Simulation summary

According to DFT (r2SCAN), CdSbS2Cl (space group Pnma) (at 300 K) has a lattice thermal conductivity of 0.93 W/(m K), an isotopically pure lattice thermal conductivity of 0.93 W/(m K), a lattice thermal conductivity in 100 nm grains of 0.82 W/(m K), a lattice thermal diffusivity of 0.57 mm²/s, an isochoric heat capacity of 1.63 MJ/(m³ K) and a heat capacity weighted anharmonic linewidth percent of frequency of 7.6. At the r2SCAN+U level, monoclinic lanthanum cobalt manganite (at 600 K) shows a lattice thermal conductivity (a) of 2.7 W/(m K), a lattice thermal conductivity (b) of 2.3 W/(m K) and a lattice thermal conductivity (c) of 2.4 W/(m K). At the DFT (r2SCAN) level, monoclinic YWN₃ (space group Pm) (at 600 K) shows a lattice thermal conductivity of 8.3 W/(m K), an isotopically pure lattice thermal conductivity of 8.3 W/(m K), a lattice thermal conductivity in 100 nm grains of 5.8 W/(m K), a lattice thermal diffusivity of 3.4 mm²/s, an isochoric heat capacity of 2.47 MJ/(m³ K) and a heat capacity weighted anharmonic linewidth percent of frequency of 2.7. According to DFT (r2SCAN), La6Cu6O17 (space group P312) (at 300 K) (remark: metallic, and in good metals electrons carry most of the heat; the lattice part leaves out scattering by electrons, so may be too high) has a lattice thermal conductivity (a) of 1.7 W/(m K), a lattice thermal conductivity (b) of 1.7 W/(m K) and a lattice thermal conductivity (c) of 1.7 W/(m K). According to DFT (r2SCAN), hexagonal KZn₄SbO₇ (space group P6₃mc) (at 600 K) has a lattice thermal conductivity of 2.4 W/(m K), an isotopically pure lattice thermal conductivity of 2.4 W/(m K), a lattice thermal conductivity in 100 nm grains of 2.0 W/(m K), a lattice thermal diffusivity of 0.76 mm²/s, an isochoric heat capacity of 3.11 MJ/(m³ K) and a heat capacity weighted anharmonic linewidth percent of frequency of 5.7. According to r2SCAN+rVV10, PtP2S6 (space group C2) (at 600 K) has a lattice thermal conductivity of 5.2 W/(m K), an isotopically pure lattice thermal conductivity of 5.2 W/(m K), a lattice thermal conductivity in 100 nm grains of 3.1 W/(m K), a lattice thermal diffusivity of 2.7 mm²/s, an isochoric heat capacity of 1.90 MJ/(m³ K) and a heat capacity weighted anharmonic linewidth percent of frequency of 1.6. At the r2SCAN+rVV10 level, orthorhombic Ba₂GdInSe₅ (space group Cmc2₁) (at 300 K) shows a lattice thermal conductivity (a) of 3.0 W/(m K), a lattice thermal conductivity (b) of 0.95 W/(m K) and a lattice thermal conductivity (c) of 1.3 W/(m K). At the DFT (r2SCAN) level, monoclinic Ba₃Al₂N₄ (space group C2/c) (at 300 K) shows a lattice thermal conductivity of 2.1 W/(m K), an isotopically pure lattice thermal conductivity of 2.1 W/(m K), a lattice thermal conductivity in 100 nm grains of 1.8 W/(m K), a lattice thermal diffusivity of 1.1 mm²/s, an isochoric heat capacity of 1.90 MJ/(m³ K) and a heat capacity weighted anharmonic linewidth percent of frequency of 2.6. At the DFT (r2SCAN) level, trigonal LaHfNbO₆ (space group P3̄1c) (at 300 K) shows a lattice thermal conductivity (a) of 3.7 W/(m K), a lattice thermal conductivity (b) of 3.7 W/(m K) and a lattice thermal conductivity (c) of 3.0 W/(m K). At the r2SCAN+U level, eveite Mn₂(AsO₄)(OH) (at 300 K) shows a lattice thermal conductivity of 2.3 W/(m K), an isotopically pure lattice thermal conductivity of 2.3 W/(m K), a lattice thermal conductivity in 100 nm grains of 1.9 W/(m K), a lattice thermal diffusivity of 1.0 mm²/s and an isochoric heat capacity of 2.27 MJ/(m³ K). According to r2SCAN+rVV10, Bi2Sn2Te5 (space group P-3m1) (at 300 K) has a lattice thermal conductivity (a) of 1.8 W/(m K), a lattice thermal conductivity (b) of 1.8 W/(m K) and a lattice thermal conductivity (c) of 0.66 W/(m K). According to DFT (r2SCAN), Li2In2SiS6 (space group Cc) (at 300 K) has a lattice thermal conductivity of 2.1 W/(m K), an isotopically pure lattice thermal conductivity of 2.1 W/(m K), a lattice thermal conductivity in 100 nm grains of 1.3 W/(m K), a lattice thermal diffusivity of 1.3 mm²/s, an isochoric heat capacity of 1.62 MJ/(m³ K) and a heat capacity weighted anharmonic linewidth percent of frequency of 2.4. According to DFT (r2SCAN), tetragonal yttrium pyrogermanate (at 300 K) has a lattice thermal conductivity (a) of 4.4 W/(m K), a lattice thermal conductivity (b) of 4.4 W/(m K) and a lattice thermal conductivity (c) of 4.8 W/(m K). At the DFT (r2SCAN) level, double perovskite LiLa₂TaO₆ (at 300 K) shows a lattice thermal conductivity (a) of 2.3 W/(m K), a lattice thermal conductivity (b) of 1.7 W/(m K) and a lattice thermal conductivity (c) of 2.3 W/(m K). At the r2SCAN+rVV10 level, orthorhombic Ca₂SnTe₃ (space group Immm) (at 300 K) shows a lattice thermal conductivity of 2.7 W/(m K), an isotopically pure lattice thermal conductivity of 2.7 W/(m K), a lattice thermal conductivity in 100 nm grains of 2.1 W/(m K), a lattice thermal diffusivity of 2.1 mm²/s, an isochoric heat capacity of 1.25 MJ/(m³ K) and a heat capacity weighted anharmonic linewidth percent of frequency of 3.3. At the DFT (r2SCAN) level, PtCrSnO6 (space group P42nm) (at 300 K) shows a lattice thermal conductivity of 24 W/(m K), an isotopically pure lattice thermal conductivity of 24 W/(m K), a lattice thermal conductivity in 100 nm grains of 12 W/(m K), a lattice thermal diffusivity of 8.6 mm²/s, an isochoric heat capacity of 2.77 MJ/(m³ K) and a heat capacity weighted anharmonic linewidth percent of frequency of 0.79. According to DFT (r2SCAN), orthorhombic Cs₄Mg₃H₁₀ (space group Cmce) (at 300 K) has a lattice thermal conductivity (a) of 2.8 W/(m K), a lattice thermal conductivity (b) of 1.6 W/(m K) and a lattice thermal conductivity (c) of 1.4 W/(m K). According to DFT (r2SCAN), trigonal TiSnGeO₆ (space group P3̄1c) (at 300 K) has a lattice thermal conductivity (a) of 15 W/(m K), a lattice thermal conductivity (b) of 15 W/(m K) and a lattice thermal conductivity (c) of 17 W/(m K). At the r2SCAN+rVV10 level, MgGeO3 (space group P21/m) (at 600 K) shows a lattice thermal conductivity of 9.1 W/(m K), an isotopically pure lattice thermal conductivity of 9.2 W/(m K), a lattice thermal conductivity in 100 nm grains of 7.4 W/(m K), a lattice thermal diffusivity of 2.9 mm²/s, an isochoric heat capacity of 3.15 MJ/(m³ K) and a heat capacity weighted anharmonic linewidth percent of frequency of 2.8. According to DFT (r2SCAN), monoclinic BaTiGe₂O₇ (space group C2) (at 600 K) has a lattice thermal conductivity of 1.9 W/(m K), an isotopically pure lattice thermal conductivity of 1.9 W/(m K), a lattice thermal conductivity in 100 nm grains of 1.8 W/(m K), a lattice thermal diffusivity of 0.68 mm²/s, an isochoric heat capacity of 2.84 MJ/(m³ K) and a heat capacity weighted anharmonic linewidth percent of frequency of 5.4. According to r2SCAN+rVV10, La4SbTe2Se (space group P2/m) (at 600 K) (remark: metallic, and in good metals electrons carry most of the heat; the lattice part leaves out scattering by electrons, so may be too high) has a lattice thermal conductivity (a) of 6.8 W/(m K), a lattice thermal conductivity (b) of 7.2 W/(m K) and a lattice thermal conductivity (c) of 6.8 W/(m K). According to r2SCAN+rVV10, MnPS3 (space group P-31m) (at 300 K) has a lattice thermal conductivity of 4.9 W/(m K), an isotopically pure lattice thermal conductivity of 4.9 W/(m K), a lattice thermal conductivity in 100 nm grains of 3.1 W/(m K), a lattice thermal diffusivity of 2.8 mm²/s, an isochoric heat capacity of 1.74 MJ/(m³ K) and a heat capacity weighted anharmonic linewidth percent of frequency of 1.9. When MnPS3 (C2/m) is measured, the thermal conductivity is 1.1 W/(m K) (single crystal, along c, 300 K, time-resolved magneto-optical Kerr effect). At the DFT (r2SCAN) level, tetragonal La₂RhCuAs₂O₂ (space group P4̄m2) (at 300 K) (remark: metallic, and in good metals electrons carry most of the heat; the lattice part leaves out scattering by electrons, so may be too high) shows a lattice thermal conductivity of 2.3 W/(m K), an isotopically pure lattice thermal conductivity of 2.3 W/(m K), a lattice thermal conductivity in 100 nm grains of 2.0 W/(m K), a lattice thermal diffusivity of 1.1 mm²/s, an isochoric heat capacity of 2.08 MJ/(m³ K) and a heat capacity weighted anharmonic linewidth percent of frequency of 4.7. At the DFT (r2SCAN) level, rhombohedral CaIn₂SnO₆ (space group R3) (at 300 K) shows a lattice thermal conductivity of 10 W/(m K), an isotopically pure lattice thermal conductivity of 10 W/(m K), a lattice thermal conductivity in 100 nm grains of 5.4 W/(m K), a lattice thermal diffusivity of 4.1 mm²/s, an isochoric heat capacity of 2.52 MJ/(m³ K) and a heat capacity weighted anharmonic linewidth percent of frequency of 1.8.